DFT results

Task: estimate the r2SCAN meta-GGA result for the Mn3 Sc2 Si3 Ti1 (131) surface (Amm2).
Answer: surface energy per unit area 1.67 J m⁻²

Q: What does rVV10 give for Bi1 Sb1 Sn2 Te5 (R3m)?
A: The shear modulus (VRH average) is 12.29 GPa, the Young's modulus (Voigt–Reuss–Hill average) is 32.48 GPa, the elastic stiffness coefficient c11 is 55.09 GPa, the elastic stiffness coefficient c12 is 23.37 GPa, the elastic stiffness coefficient c13 is 20.36 GPa and the elastic stiffness coefficient c33 is 38.92 GPa.

Task: estimate the HSE06 hybrid DFT result for Hf1 Nb2 Ni4 Si8 Ta1 (I4mm) (ferromagnetic) (remark: doubtful: it includes the strain energy of another functional's geometry).
Answer: E_f -0.63 eV per atom

Q: What does r2SCAN+rVV10 give for ordered Ga0.75Al0.25Se (P63mc)?
A: The ρ is 4.65 g cm⁻³, the E_compound − E_competing phases is 17 meV/atom and the E_coh is 3.67 eV per atom.

Task: estimate the r2SCAN meta-GGA result for zinc selenite (Pnma).
Answer: % change in a per 1% change in cell volume 0.28, per cent change in b-axis length for a unit-cell volume change of 1 per cent 0.37 and per cent change in c-axis length for a unit-cell volume change of 1 per cent 0.35

Task: estimate the r2SCAN meta-GGA result for Sc6FeRu5 (Immm).
Answer: bulk resistivity times mean free path along the axis where the product is largest 20.7 ×10⁻¹⁶ Ω m²

Task: estimate the r2SCAN+rVV10 result for Cl8 F1 Np2 (P-1).
Answer: abs(m_spin) on Np (SOC) 2.21 Bohr magnetons and total spin moment (SOC included) 4.71 μB per formula unit

Q: What does r2SCAN meta-GGA give for LaAu3Al2 (Cmcm)?
A: The avg. Bader charge (La) is 1.69 e, the avg. Bader charge (Au) is -1.80 e and the avg. Bader charge (Al) is 1.85 e.

Task: estimate the r2SCAN+SOC result for the As1 Ti1 Zr1 (100) surface (I4/mmm) (slab thickness = 5.6 Å).
Answer: electronic DOS in a window of about ±0.2 eV centered on the Fermi energy 1.323 states/eV per atom

Q: What does r2SCAN+rVV10 give for C6H7NO2 (P-1)?
A: The m_e* at 31° from b is 1.4 m_e and the electron effective mass at 37° from the normal to the ac plane is 4.0 m_e.

Q: What does rVV10 give for Mo1 Se2 Te10 Ti4 W1 (Cm)?
A: The E_f is -0.40 eV per atom.

Task: estimate the r2SCAN meta-GGA result for Nb3Mo4Cr (P4/mmm).
Answer: reflectivity at 450 nm 58 %, reflectivity at 550 nm 62 %, reflectivity at 633 nm 64 % and reflectivity at 650 nm 65 %

Task: estimate the r2SCAN+rVV10 with HSE06 band edges result for a LaSe(100)/CdZnTe2(100) [zincblende (110)] stack (remark: this method failed a lab check: a barrier's change between two metals on one substrate).
Answer: n-SBH 0.249 eV and p-SBH 1.28 eV

Task: estimate the r2SCAN+U result for manganese chromite (Fd-3m).
Answer: calculated E_g (direct) 2.94 eV
Experiment gives it a band gap of 2.5 eV (single crystal, 10 K, optical conductivity onset from reflectivity).

Task: estimate the r2SCAN meta-GGA result for strontium borohydride (Pbcn).
Answer: electron effective mass 1.10 m_e

Task: estimate the r2SCAN meta-GGA result for BaPbHf2O6 (Imm2) (remark: without LO-TO splitting).
Answer: top zone-centre optical mode 827 cm-1